First-principles data

According to r2SCAN+rVV10, Sc2LaRb3Se6 (space group #12) has an atomic volume of 29 Å³/atom.

According to HSE06+D3, CuPbAsO4 (space group #13) has an atomic volume of 16 Å³/atom.

According to r2SCAN meta-GGA, TiFe3 (space group P4/mmm) has an atomic volume of 12 Å³/atom.

At the optB88-vdW level, HfAgCuMgTe4 (space group #82) shows an atomic volume of 33 Å³/atom.

According to r2SCAN meta-GGA, AgNi3Ca2Sb4 (space group #115) has an atomic volume of 21 Å³/atom.

At the PET-OMat-S (machine-learned potential) level, Al5Ru3 (space group #99) shows an atomic volume of 15 Å³/atom.

According to DFT (PBEsol), IrNaK2H6 (space group #225) (biaxial ε_∥ = +1.6%, (110) plane) has an atomic volume of 13 Å³/atom.

At the HSE06 hybrid DFT level, Al9CuAg2 (space group #164) shows an atomic volume of 16 Å³/atom.

At the r2SCAN meta-GGA level, MnLaSrSbO6 (space group #7) shows an atomic volume of 13 Å³/atom.

At the DFT-LDA level, Al4N3P (space group #8) shows an atomic volume of 12 Å³/atom.

At the r2SCAN meta-GGA level, ZrCuLaN2 (space group #11) (treated as non-magnetic) shows an atomic volume of 14 Å³/atom.

At the DFT (PBEsol) level, ScGaGeTe (space group P21/m) (2 + 2 superlattice) shows an atomic volume of 23 Å³/atom.

At the MACE-MPA-0 (machine-learned potential) level, AlIn5P5Sb (space group #25) shows an atomic volume of 27 Å³/atom.

According to r2SCAN meta-GGA, Nb5GaSn3 (space group P63/mcm) has an atomic volume of 19 Å³/atom.

At the r2SCAN+rVV10 level, tetrabromogermane (space group #217) shows an atomic volume of 39 Å³/atom. Experimentally, GeBr4 (P21/c) has a volume of 34.68 Å³/atom (93 K, diffraction).

According to r2SCAN+U, MnFeO4B (space group #62) has an atomic volume of 10 Å³/atom.